{"formula": "B4C", "sg": "P1", "xc": "r2SCAN meta-GGA", "mean Bader charge (B) [e]": 0.48, "mean Bader charge (C) [e]": -1.92}
{"formula": "Ba3Ga3NbSi2O14", "sg": "P321", "xc": "r2SCAN meta-GGA", "elastic constant (C11) [GPa]": 150, "elastic constant (C12) [GPa]": 64.4, "elastic constant (C13) [GPa]": 74.5, "elastic constant (C33) [GPa]": 170, "elastic constant (C44) [GPa]": 57.2, "elastic constant (C14) [GPa]": -4.6}
{"formula": "chalcopyrite BeGeAs2", "case": "substitutional O impurity at the As site (OAs)", "xc": "r2SCAN with HSE06 band edges", "zero phonon line (electron capture at charge 0) [eV]": 0.72, "relaxation energy (electron capture at charge 0) [eV]": 0.39, "mean phonon energy (electron capture at charge 0) [meV]": 27, "lower bound on the Huang Rhys factor (electron capture at charge 0)": 14.7, "classical barrier to nonradiative capture (electron capture at charge 0) [eV]": 0.07}
{"formula": "EuCu4P3", "sg": "P4/mmm", "xc": "r2SCAN meta-GGA", "remark": "metallic, and in good metals electrons carry most of the heat", "electronic thermal conductivity by Wiedemann Franz at 300 K (PBEsol) [W/(m K)]": 46, "bulk over shear modulus": 1.95, "longitudinal sound speed [km/s]": 5.19, "transverse sound speed [km/s]": 2.87, "mean sound speed [km/s]": 3.20, "Debye temperature [K]": 386, "minimum lattice thermal conductivity [W/(m K)]": 1.0}
{"formula": "Nb6TaZn", "sg": "I4/mmm", "xc": "PET-OMat-S (machine-learned potential)", "lowest optical phonon at the zone centre (negative if imaginary) [cm⁻¹]": 84.02}
{"formula": "Cs4CaGe3Br12", "sg": "Im-3m", "xc": "r2SCAN+rVV10", "field gradient Vzz (Cs) [×10²¹ V/m²]": 0.47, "field gradient's asymmetry (Cs)": 0.00, "quadrupole coupling size (Cs) [MHz]": 0.039, "highest NQR line (Cs) [MHz]": 0.008, "field gradient Vzz (Ca) [×10²¹ V/m²]": 0.00, "field gradient Vzz (Ge) [×10²¹ V/m²]": 1.41}
{"formula": "Ag6SiO4(SeO4)", "sg": "I4_1/amd", "case": "temp. 300 K", "xc": "r2SCAN meta-GGA", "frequency below which heat is carried (50%) [cm-1]": 37, "frequency below which heat is carried (90%) [cm-1]": 261}
{"formula": "Co2Fe0.25Ti0.75Ga", "sg": "Fm-3m", "case": "chemically disordered alloy", "xc": "r2SCAN meta-GGA", "mean sizes of spin moments in atomic spheres (Co) [μB]": 0.95, "mean sizes of spin moments in atomic spheres (Ti) [μB]": 0.34, "mean sizes of spin moments in atomic spheres (Fe) [μB]": 2.98}
{"formula": "C14H18N12NiO8", "sg": "P-1", "xc": "r2SCAN+rVV10", "electrons per atom (filled shells, N 2p)": 3.1, "band centre from the valence band top (filled shells, N 2p) [eV]": -4.86, "electrons per atom (filled shells, H 1s)": 0.5, "band centre from the valence band top (filled shells, H 1s) [eV]": -6.75}
{"formula": "AgCuZnSiTe4", "sg": "I-4", "case": "neutral Cu vacancy (VCu), Cu-rich conditions", "xc": "r2SCAN+rVV10", "formation energy [eV]": -0.01}
{"formula": "botallackite (Cu2(OH)3Cl)", "xc": "r2SCAN+rVV10", "elastic constant (C11) [GPa]": 67.4, "elastic constant (C12) [GPa]": 27.8, "elastic constant (C13) [GPa]": 27.4, "elastic constant (C22) [GPa]": 129, "elastic constant (C23) [GPa]": 38.3, "elastic constant (C33) [GPa]": 82.1}
{"formula": "Pb2EuI6", "sg": "R-3m", "xc": "r2SCAN+rVV10 shifted to the HSE06 gap", "calculated onset above band gap [eV]": 0.58, "onset of direct absorption at 10 per μm [eV]": 5.08, "direct absorption at 589 nm [per μm]": 0.00, "efficiency of an ideal solar cell 0.5 μm thick by direct absorption [%]": 6.7}
{"formula": "TiIrCoGe", "sg": "I-4m2", "xc": "HSE06 hybrid DFT", "volume [Å³/atom]": 13.2}
{"formula": "CuInZrSe3", "sg": "Cmcm", "xc": "r2SCAN + SOC", "remark": "The undoped crystal's own electrons and holes change the coefficient by 10 μV/K or more up to 10¹⁹ per cm³ at 600 K and up to 10²⁰ at 900 K, and the second set's often at heavier doping and lower temperature too. Those values hang on the gap, and on giving electrons and holes the same relaxation time. r2SCAN usually makes a gap too narrow. HSE06 gives these bands a gap of 0.78 eV", "undoped Seebeck coefficient with scattering by density of states (300 K) [μV/K]": 345, "undoped Seebeck coefficient with scattering by density of states (600 K) [μV/K]": 139, "undoped Seebeck coefficient with scattering by density of states (900 K) [μV/K]": 59}
{"formula": "SrNb2O6", "sg": "Pm-3", "xc": "HSE06 hybrid DFT", "calculated least direct gap [eV]": 2.86, "calculated band gap with spin-orbit coupling [eV]": 2.82, "experiment": "SrNb2O6 (P21/c): band gap 4.18 eV (powder, UV-vis diffuse reflectance absorption edge)"}
{"formula": "NiN2Se2", "sg": "C2/m", "xc": "r2SCAN+rVV10", "elastic constant (C46) [GPa]": 1.9}
{"formula": "La2IrPdC", "sg": "P4/mmm", "xc": "r2SCAN meta-GGA", "elastic constant (C11) [GPa]": 171, "elastic constant (C12) [GPa]": 57.7, "elastic constant (C13) [GPa]": 43.5, "elastic constant (C33) [GPa]": 404, "elastic constant (C44) [GPa]": 14.2, "elastic constant (C66) [GPa]": 33.1}
{"formula": "CdInAsS", "sg": "R3m", "xc": "r2SCAN + SOC", "remark": "The undoped crystal's own electrons and holes change the coefficient by 10 μV/K or more up to 10¹⁸ per cm³ at 600 K and up to 10¹⁹ at 900 K, and the second set's often at heavier doping and lower temperature too. Those values, of which some even have their sign reversed, hang on the gap, and on giving electrons and holes the same relaxation time. r2SCAN usually makes a gap too narrow. HSE06 gives these bands a gap of 0.80 eV", "undoped conductivity over relaxation time (300 K) [×10¹⁸ per Ω m s]": 9.1e-05, "undoped conductivity over relaxation time (600 K) [×10¹⁸ per Ω m s]": 0.026, "undoped conductivity over relaxation time (900 K) [×10¹⁸ per Ω m s]": 0.22}
{"formula": "rutile SnO2", "sg": "P4_2/mnm", "case": "Al–Zn defect pair (AlSn–ZnSn)", "xc": "r2SCAN meta-GGA", "remark": "the host may rearrange around Al_Sn–Zn_Sn(0); the host may rearrange around Al_Sn–Zn_Sn(-1)", "transition level above valence band (0/-1) [eV]": 0.22}
{"formula": "SrNiZn3", "sg": "Cmcm", "xc": "r2SCAN meta-GGA", "reflectance (450 nm) [%]": 54, "reflectance (550 nm) [%]": 56, "reflectance (633 nm) [%]": 59, "reflectance (650 nm) [%]": 60}
{"formula": "CoSc7Cl12", "sg": "R-3", "case": "(31-42) facet, outermost layer Sc, subsurface CoSc5Cl12", "xc": "r2SCAN meta-GGA", "work function [eV]": 3.33}
{"formula": "Zr2NiPt", "sg": "P2_1/m", "xc": "r2SCAN meta-GGA", "plasma frequency [eV]": 3.39, "rms Fermi velocity [×10⁵ m/s]": 4.20, "resistivity times mean free path [×10⁻¹⁶ Ω m²]": 19.1, "lowest plasma frequency [eV]": 3.11, "highest plasma frequency [eV]": 3.86, "resistivity times mean free path along best axis [×10⁻¹⁶ Ω m²]": 15.0}
{"formula": "CdHgSSe", "sg": "P3m1", "xc": "r2SCAN meta-GGA", "lowest optical phonon at the zone centre (negative if imaginary) [cm⁻¹]": 24.65}
{"formula": "Cd2Sn2SbP3", "sg": "C2", "xc": "HSE06 + SOC", "undoped conductivity over relaxation time (best conducting, 600 K) [×10¹⁸ per Ω m s]": 0.0014, "undoped conductivity over relaxation time (best conducting, 900 K) [×10¹⁸ per Ω m s]": 0.036, "undoped conductivity over relaxation time (second, 600 K) [×10¹⁸ per Ω m s]": 0.0013, "undoped conductivity over relaxation time (second, 900 K) [×10¹⁸ per Ω m s]": 0.033, "undoped conductivity over relaxation time (third, 600 K) [×10¹⁸ per Ω m s]": 0.0012, "undoped conductivity over relaxation time (third, 900 K) [×10¹⁸ per Ω m s]": 0.029}
{"formula": "La2NiRh3Sn4", "sg": "P-4m2", "xc": "r2SCAN meta-GGA", "mean Bader basin volume (La) [Å³]": 22.7, "mean Bader basin volume (Ni) [Å³]": 16.8, "mean Bader basin volume (Rh) [Å³]": 22.7, "mean Bader basin volume (Sn) [Å³]": 21.5}
{"formula": "Rb4La3CeS8", "sg": "R-3m", "xc": "r2SCAN+rVV10", "electrons per atom (filled shells, Ce 4f)": 1.2, "band centre from the valence band top (filled shells, Ce 4f) [eV]": -0.26, "electrons per atom (filled shells, S 3p)": 4.9, "band centre from the valence band top (filled shells, S 3p) [eV]": -2.90}
{"formula": "Cr2Ru2N", "sg": "R-3m", "xc": "r2SCAN meta-GGA", "bulk modulus [GPa]": 232}
{"formula": "Ba2ScGaO5", "sg": "Imma", "case": "p-type carriers", "xc": "r2SCAN + SOC", "Seebeck coefficient at 900 K (doping 1e+18 per cm³) [μV/K]": 756, "Seebeck coefficient at 900 K (doping 1e+19 per cm³) [μV/K]": 558, "Seebeck coefficient at 900 K (doping 1e+20 per cm³) [μV/K]": 361, "Seebeck coefficient at 900 K (doping 1e+21 per cm³) [μV/K]": 174}
{"formula": "CaCu5-type GdFe5", "sg": "P6/mmm", "xc": "r2SCAN meta-GGA", "interband ε2 (0.5 eV)": 40, "interband ε2 (0.75 eV)": 36, "interband ε2 (1 eV)": 30, "interband ε2 (1.25 eV)": 32, "interband ε2 (1.5 eV)": 24, "interband ε2 (2 eV)": 20}
{"formula": "TiSi2-type TiGe2", "case": "under uniaxial strain of -3% in the [010] direction", "xc": "DFT (PBEsol)", "calculated band gap [eV]": 0.00, "experiment": "unstrained TiGe2 (Fddd): band gap 0 eV (metallic, no gap)"}
{"formula": "SrCuScTe2S", "sg": "Cmcm", "xc": "r2SCAN meta-GGA", "electrons per atom (filled shells, Cu 3d)": 9.8, "band centre from the valence band top (filled shells, Cu 3d) [eV]": -2.38, "electrons per atom (filled shells, Sc 3d)": 1.7, "band centre from the valence band top (filled shells, Sc 3d) [eV]": -2.80, "electrons per atom (filled shells, Te 5s)": 1.8, "band centre from the valence band top (filled shells, Te 5s) [eV]": -11.15}
{"formula": "Na2PbV2O7", "sg": "R32", "xc": "r2SCAN meta-GGA", "field gradient Vzz (V) [×10²¹ V/m²]": 1.26, "field gradient's asymmetry (V)": 0.00, "quadrupole coupling size (V) [MHz]": 1.58, "highest NQR line (V) [MHz]": 0.339}